First-principles data

We ran PET-OMAD-S (machine-learned potential) on PdPtSi (space group F-43m) and found that its lowest optical phonon at the zone centre (negative if imaginary) is 183.5 cm⁻¹, its mean linear thermal expansion coefficient at 300 K is 9.028 10⁻⁶/K, its mean Grüneisen parameter at 300 K is 2.118, its heat capacity at constant pressure at 300 K is 69.66 J/(mol K) and its entropy at 298.15 K is 94.50 J/(mol K). We ran r2SCAN meta-GGA on LaPdBi (space group F-43m) and found that its lowest optical phonon at the zone centre (negative if imaginary) is 99.35 cm⁻¹, its mean linear thermal expansion coefficient at 300 K is 12.96 10⁻⁶/K, its mean Grüneisen parameter at 300 K is 2.020, its heat capacity at constant pressure at 300 K is 75.18 J/(mol K) and its entropy at 298.15 K is 138.21 J/(mol K). We ran DFT (PBEsol) on SnSiS2Se2 (space group C2) and found that its lowest optical phonon at the zone centre (negative if imaginary) is 49.03 cm⁻¹, its mean electronic relative permittivity is 6.756, its mean linear thermal expansion coefficient at 300 K is 13.53 10⁻⁶/K, its mean Grüneisen parameter at 300 K is 0.466, its heat capacity at constant pressure at 300 K is 134.76 J/(mol K) and its entropy at 298.15 K is 204.30 J/(mol K). When chalcopyrite MgSiN2 is calculated with DFT (PBEsol), the lowest optical phonon at the zone centre (negative if imaginary) is 292.0 cm⁻¹, the mean linear thermal expansion coefficient at 300 K is 3.182 10⁻⁶/K, the mean Grüneisen parameter at 300 K is 0.704, the heat capacity at constant pressure at 300 K is 61.84 J/(mol K) and the entropy at 298.15 K is 45.48 J/(mol K). When MgSiN2 (Pna21) is measured, the linear thermal expansion coefficient is 3.82 10⁻⁶/K (polycrystal, 300 K) and the heat capacity is 61.72 J/(mol K) (polycrystal, 300 K, adiabatic calorimetry). We ran DFT (PBEsol) on TiRuPtAl (space group P4mm) and found that its lowest optical phonon at the zone centre (negative if imaginary) is 127.6 cm⁻¹, its mean linear thermal expansion coefficient at 300 K is 8.647 10⁻⁶/K, its thermal expansion coefficient across the c axis at 300 K is 7.983 10⁻⁶/K, its thermal expansion coefficient along the c axis at 300 K is 9.976 10⁻⁶/K, its mean Grüneisen parameter at 300 K is 2.080 and its heat capacity at constant pressure at 300 K is 94.40 J/(mol K). We ran r2SCAN meta-GGA on RuIrW2 (space group Cmmm, orthorhombic) and found that its lowest optical phonon at the zone centre (negative if imaginary) is 77.44 cm⁻¹, its mean linear thermal expansion coefficient at 300 K is 6.443 10⁻⁶/K, its mean Grüneisen parameter at 300 K is 2.437, its heat capacity at constant pressure at 300 K is 98.92 J/(mol K) and its entropy at 298.15 K is 143.72 J/(mol K). We ran PET-OMAD-S (machine-learned potential) on Ca2NF (space group R-3m, rhombohedral) and found that its lowest optical phonon at the zone centre (negative if imaginary) is 140.2 cm⁻¹, its mean linear thermal expansion coefficient at 300 K is 25.43 10⁻⁶/K, its thermal expansion coefficient across the c axis at 300 K is 19.55 10⁻⁶/K, its thermal expansion coefficient along the c axis at 300 K is 37.19 10⁻⁶/K, its mean Grüneisen parameter at 300 K is 2.115 and its heat capacity at constant pressure at 300 K is 90.92 J/(mol K). We ran PET-OMAD-S (machine-learned potential) on Al5InSb6 (space group C222, orthorhombic) and found that its lowest optical phonon at the zone centre (negative if imaginary) is 50.86 cm⁻¹, its mean linear thermal expansion coefficient at 300 K is 5.132 10⁻⁶/K, its mean Grüneisen parameter at 300 K is 0.601, its heat capacity at constant pressure at 300 K is 277.1 J/(mol K) and its entropy at 298.15 K is 416.9 J/(mol K). We ran r2SCAN meta-GGA on cubic NbBaO3 (at 5 GPa) and found that its lowest optical phonon at the zone centre (negative if imaginary) is 145.7 cm⁻¹, its mean linear thermal expansion coefficient at 300 K is 5.724 10⁻⁶/K, its mean Grüneisen parameter at 300 K is 1.426, its heat capacity at constant pressure at 300 K is 101.70 J/(mol K) and its entropy at 298.15 K is 105.50 J/(mol K). We ran PET-OMAD-S (machine-learned potential) on Mo3Ti (space group P4/mmm, tetragonal) and found that its lowest optical phonon at the zone centre (negative if imaginary) is 146.6 cm⁻¹, its mean linear thermal expansion coefficient at 300 K is 6.005 10⁻⁶/K, its mean Grüneisen parameter at 300 K is 1.482, its heat capacity at constant pressure at 300 K is 93.04 J/(mol K) and its entropy at 298.15 K is 113.16 J/(mol K). When Al2NiTi (space group P4/mmm, tetragonal) is calculated with DFT (PBEsol), the lowest optical phonon at the zone centre (negative if imaginary) is 152.0 cm⁻¹, the mean linear thermal expansion coefficient at 300 K is 11.60 10⁻⁶/K, the mean Grüneisen parameter at 300 K is 1.779, the heat capacity at constant pressure at 300 K is 92.04 J/(mol K) and the entropy at 298.15 K is 103.48 J/(mol K). When Pd3In (space group Pm-3m) is calculated with PET-OMAD-S (machine-learned potential), the lowest optical phonon at the zone centre (negative if imaginary) is 120.5 cm⁻¹, the mean linear thermal expansion coefficient at 300 K is 14.40 10⁻⁶/K, the mean Grüneisen parameter at 300 K is 2.646, the heat capacity at constant pressure at 300 K is 99.68 J/(mol K) and the entropy at 298.15 K is 154.84 J/(mol K). When fluorite-type BaBr2 (space group Fm-3m, cubic) is calculated with DFT (PBEsol), the lowest optical phonon at the zone centre (negative if imaginary) is 97.63 cm⁻¹, the mean linear thermal expansion coefficient at 300 K is 23.54 10⁻⁶/K, the mean Grüneisen parameter at 300 K is 1.799, the heat capacity at constant pressure at 300 K is 76.53 J/(mol K) and the entropy at 298.15 K is 147.24 J/(mol K). When BaBr2 (Pnma) is measured, the heat capacity is 77 J/(mol K) (298 K) and the standard entropy is 146 J/(mol K) (298 K). When ZrTe (space group P-6m2, hexagonal) is calculated with DFT (PBEsol), the lowest optical phonon at the zone centre (negative if imaginary) is 207.6 cm⁻¹, the mean linear thermal expansion coefficient at 300 K is 8.286 10⁻⁶/K, the mean Grüneisen parameter at 300 K is 1.497, the heat capacity at constant pressure at 300 K is 48.20 J/(mol K) and the entropy at 298.15 K is 68.30 J/(mol K). We ran r2SCAN meta-GGA on VAs2 (space group C2/m, monoclinic) and found that its lowest optical phonon at the zone centre (negative if imaginary) is 132.6 cm⁻¹, its mean linear thermal expansion coefficient at 300 K is 8.837 10⁻⁶/K, its mean Grüneisen parameter at 300 K is 1.454, its heat capacity at constant pressure at 300 K is 68.88 J/(mol K) and its entropy at 298.15 K is 80.34 J/(mol K). We ran DFT (PBEsol) on Sr2SbI (space group R-3m) and found that its lowest optical phonon at the zone centre (negative if imaginary) is 53.14 cm⁻¹, its mean linear thermal expansion coefficient at 300 K is 23.29 10⁻⁶/K, its mean Grüneisen parameter at 300 K is 1.580, its heat capacity at constant pressure at 300 K is 101.32 J/(mol K) and its entropy at 298.15 K is 196.04 J/(mol K).